{"compound": "InAl5P2As4", "space_group": "P3m1", "system": "at 1 gigapascals", "method": "HSE", "lattice constant a [Å]": 3.994, "lattice constant c [Å]": 19.62, "density [g/cm³]": 3.745, "mean distance to the nearest neighbour [Å]": 2.421, "shortest distance from As to its first shell of neighbours [Å]": 2.428, "longest distance from As to its first shell of neighbours [Å]": 2.613}
{"compound": "CaMg2Bi2", "space_group": "P-3m1", "expt.": "a = 4.724, c = 7.651 Å (173 K, diffraction), density 5.8 g/cm³ (Al2CaSi2 type, direct density measurement)", "method": "r²SCAN", "lattice constant a [Å]": 4.751, "lattice constant c [Å]": 7.704, "density [g/cm³]": 5.587, "mean distance to the nearest neighbour [Å]": 2.999, "mean distance from Bi to its 7 nearest neighbours [Å]": 3.098}
{"compound": "CsCl-type RuGa", "expt.": "a = 3.01 Å (CsCl type)", "method": "HSE", "lattice constant a [Å]": 2.992}
{"compound": "ordered MoS0.5SeTe0.5", "space_group": "P3m1", "method": "r2SCAN+rVV10", "lattice constant a [Å]": 3.329, "lattice constant c [Å]": 13.18}
{"compound": "sodium metaborate", "space_group": "R-3c", "expt.": "a = 11.93, c = 6.46 Å", "method": "B3LYP", "lattice constant a [Å]": 11.908, "lattice constant c [Å]": 6.592}
{"compound": "ordered HfGa0.5Al1.5", "space_group": "R-3m", "system": "point defect Zr_Hf, 1/8 substitution", "method": "r²SCAN", "lattice constant a [Å]": 5.256, "lattice constant c [Å]": 12.74, "mean distance from the doped site to its 16 nearest neighbours [Å]": 3.110, "change in volume per atom [%]": 0.349}
{"compound": "3R-LaCuO2", "system": "point defect Nb_Cu, 1/8 substitution", "method": "r²SCAN", "lattice constant a [Å]": 3.860, "lattice constant c [Å]": 17.03, "mean distance from the doped site to its 2 nearest neighbours [Å]": 1.905, "change in volume per atom [%]": 1.248}
{"compound": "barium magnesium tantalate", "space_group": "P-3m1", "expt.": "a = 5.774, c = 7.094 Å (diffraction)", "method": "SCAN", "lattice constant a [Å]": 5.766, "lattice constant c [Å]": 7.083}
{"compound": "NbMn2 Laves phase", "expt.": "a = 4.891, c = 7.969 Å (MgZn2 type (C14))", "method": "BEEF-vdW", "lattice constant a [Å]": 4.845, "lattice constant c [Å]": 7.964}
{"compound": "α-germanium monoselenide", "space_group": "Pnma", "system": "+1% [010] uniaxial strain", "expt.": "GeSe (Pnma): a = 10.818, b = 3.833, c = 4.388 Å (powder XRD, on the paper's own axes); unstrained GeSe (orthorhombic, Pnma): density 5.56 g/cm³", "method": "r2SCAN+rVV10", "lattice constant a [Å]": 11.01, "lattice constant b [Å]": 3.841, "lattice constant c [Å]": 4.495, "density [g/cm³]": 5.296, "mean distance to the nearest neighbour [Å]": 2.551, "shortest distance from Se to its first shell of neighbours [Å]": 2.551}
{"compound": "ordered Zn0.5Cd0.5AlCl4", "space_group": "P1", "method": "r2SCAN+D3(BJ)", "lattice constant a [Å]": 6.404, "lattice constant b [Å]": 6.414, "lattice constant c [Å]": 9.079, "density [g/cm³]": 2.726, "mean distance to the nearest neighbour [Å]": 2.195}
{"compound": "CdSbP", "space_group": "C2", "system": "point defect Sn_Sb, 1/8 substitution", "method": "r²SCAN", "lattice constant a [Å]": 4.806, "lattice constant b [Å]": 11.59, "lattice constant c [Å]": 6.165, "mean distance from the doped site to its 4 nearest neighbours [Å]": 2.810, "change in volume per atom [%]": -0.679}
{"compound": "CoNi4Si10", "space_group": "I4/m", "method": "r²SCAN", "lattice constant a [Å]": 8.453, "lattice constant c [Å]": 5.358, "density [g/cm³]": 4.984, "mean distance to the nearest neighbour [Å]": 2.306, "shortest distance between two atoms [Å]": 2.303}
{"compound": "Ca2MnO3", "space_group": "P-3m1", "method": "r²SCAN", "lattice constant a [Å]": 3.323, "lattice constant c [Å]": 8.030}
{"compound": "BaPtPd2", "space_group": "C2/m", "method": "r²SCAN", "lattice constant a [Å]": 9.777, "lattice constant b [Å]": 5.645, "lattice constant c [Å]": 9.465}
{"compound": "Mo3Cr2", "space_group": "P4/mmm", "system": "+1.2% [001] uniaxial strain", "method": "r²SCAN", "lattice constant a [Å]": 3.026, "lattice constant c [Å]": 15.35, "density [g/cm³]": 9.257, "mean distance to the nearest neighbour [Å]": 2.624, "shortest distance from Mo to its first shell of neighbours [Å]": 2.614, "longest distance from Mo to its first shell of neighbours [Å]": 3.296}